Compound; Symmetry; Case; expt.; Theory; Remark; Result
CsTaTe3; No. 194; -; -; r²SCAN+rVV10; -; net magnetization 0.00 Bohr magnetons per atom
Ti2SiGeO8; No. 71; substitutional Ta impurity at the Ti site, 1 in 6; -; HSE03; doubtful: a missing or small moment may come from starting with too little spin, or none; "theoretical largest eigenvalue gap in the neighborhood of the Fermi level 2.432 eV; theoretical energy gap between occupied and unoccupied states 0.000 eV; net μ_spin per cell 0.000 μ_B; maximum site-projected spin moment 0.000 μ_B"
RbKGa3; No. 139; -; -; hybrid DFT (HSE06); -; theoretical bandgap 0.59 eV
La5Bi3; No. 193; -; -; DFT (r2SCAN); -; "calculated density 7.92 g/cm³; energy above the convex hull of competing phases 18 meV/atom; cohesion energy 4.31 eV/atom; electronic DOS g(EF) 0.72 per eV per atom"
fluorite-type LuH2; Fm-3m; -; -; DFT-LDA; -; lowest optical-branch frequency at the BZ center (negative for an imaginary mode) 1024 cm⁻¹
NaSrSb; No. 189; -; -; DFT (PBEsol); -; lowest optical-branch frequency at the BZ center (negative for an imaginary mode) 77.28 cm⁻¹
Ra3BaSi2O4; No. 31; -; -; DFT (r2SCAN); -; theoretical lowest direct bandgap 1.28 eV
In4Ga2Bi3; No. 166; -; -; DFT (r2SCAN); -; E_f 0.05 eV/atom
V4ZnGe2Si; I4/mcm; -; -; DFT (r2SCAN); -; "calculated density 6.65 g/cm³; energy above the convex hull of competing phases 34 meV/atom; cohesion energy 4.46 eV/atom; electronic DOS g(EF) 0.43 per eV per atom"
K2PtHg; No. 225; -; -; r²SCAN with spin-orbit coupling; -; E_inv (r2SCAN, negative for inverted bands) -0.11 eV
La2CdS4; No. 227; -; La2CdS4 (alloy, I-43d): band gap 2.6 eV (300 K, optical); optB88-vdW; -; theoretical bandgap 0.96 eV
KSiN2H; No. 64; -; -; hybrid DFT (HSE06); -; theoretical bandgap 4.06 eV